First-principles data

SrCa₂Zn₄ (space group Immm) / r2SCAN meta-GGA / Sr 4d projected DOS at the Fermi level (states/eV per Sr atom): 1.24 / Ca 3d projected DOS at the Fermi level (states/eV per Ca atom): 0.82 / Zn 3d projected DOS at the Fermi level (states/eV per Zn atom): 0.006
ordered Mg₀.₅Zn₁.₅Ni (space group P6/mmm) / r2SCAN meta-GGA / calculated density: 6.637 g cm⁻³ / average nearest-neighbor distance ⟨dNN⟩: 2.522 Å / lattice parameter a: 4.939 Å / c: 4.000 Å / average nearest-neighbor distance at the 6-coordinate Ni site: 2.456 Å
ordered Cu₃Ge₀.₇₅Si₀.₂₅ (space group P4/mmm) / r2SCAN meta-GGA / spectral width of the indefinite-permittivity range: 0.00 eV / average interband dielectric loss factor ε″ over the 800–2500 nm band: 26
CaAuSb (space group P6₃mc) / r2SCAN meta-GGA / volume-normalized absorption cross section of a small nanosphere in water (400–700 nm): 11 μm²/μm³ / volume-normalized absorption cross section of a small nanosphere in water (700–1350 nm): 1.7 μm²/μm³
orthorhombic Cu₂ZnSiS₄, +0.75% equibiaxial strain in (001) / r2SCAN meta-GGA / lattice parameter a: 7.367 Å / unit cell dimension b: 6.458 Å / c: 6.090 Å / calculated density: 3.998 g cm⁻³ / average nearest-neighbor distance ⟨dNN⟩: 2.205 Å / shortest Cu nearest-neighbour distance: 2.279 Å; vs lab value: Cu2ZnSiS4 (Pmn21): a = 7.437, b = 6.4, c = 6.139 Å (single crystal, 296 K, single-crystal X-ray diffraction, on the paper's own axes); unstrained Cu2ZnSiS4 (orthorhombic wurtz-stannite, Pmn21): density 3.94 g/cm³ (observed)
LaY₃Se₆ (space group P2₁/m) / r²SCAN+rVV10 shifted to the HSE06 gap / calculated blueshift of the absorption onset from the bandgap: 0.69 eV / direct absorption edge (α = 10 μm⁻¹): 3.20 eV / direct absorption coefficient at 589 nm: 0.96 per μm / ideal solar cell efficiency η (thickness L = 0.5 μm, direct absorption): 13.2 %
Y₂RhIr₄Ge₃ (space group P4̄m2) / r2SCAN meta-GGA / Y 4d projected DOS at the Fermi level (states/eV per Y atom): 0.42 / Rh 4d projected DOS at the Fermi level (states/eV per Rh atom): 1.00 / Ir 5d projected DOS at the Fermi level (states/eV per Ir atom): 0.33 / Ge 4s projected DOS at the Fermi level (states/eV per Ge atom): 0.062 / Ge 4p projected DOS at the Fermi level (states/eV per Ge atom): 0.20
Hf5ZnBi3 (space group P63/mcm) / r2SCAN meta-GGA / DOS at EF with SOC: 0.44 per eV per atom
HgNi₂I₆ (space group P3̄1m) / r²SCAN+U+rVV10 / unsigned on-site spin magnetic moment (Ni, w/ SOC): 1.53 μB
Sc3Zr4Ir4Cu3Sn3Sb4 (space group C2), (102) surface / r2SCAN meta-GGA / E_surf: 1.67 J m-2
IrPd₂Al₂ (space group Cmmm) / r2SCAN meta-GGA / spectral width of the indefinite-permittivity range: 0.00 eV / average interband dielectric loss factor ε″ over the 800–2500 nm band: 17
Y₃Sc₂Al₃O₁₂ garnet / B3LYP / formation energy from the elements: -3.79 eV/atom
Fe₂RuZnN (space group P4/mmm) / r2SCAN meta-GGA / DOS at EF: 0.55 per eV per atom
YPd₄Sn (space group Pbam) / r2SCAN meta-GGA / average volume per atom: 18.4 Å^3/atom
K₂Ir₂TeSe₃ (space group Cm) / MACE-MPA-0 (machine-learned potential) / formation energy from the elements: -0.58 eV/atom
KMnH₂BP₂O₉ (space group P2₁/c) / r²SCAN+U / elastic stiffness constant C44: 27.3 GPa / elastic stiffness constant C55: 36.0 GPa / elastic stiffness constant C66: 22.6 GPa / elastic stiffness constant C15: -0.5 GPa / elastic stiffness constant C25: -4.5 GPa / elastic stiffness constant C35: -0.5 GPa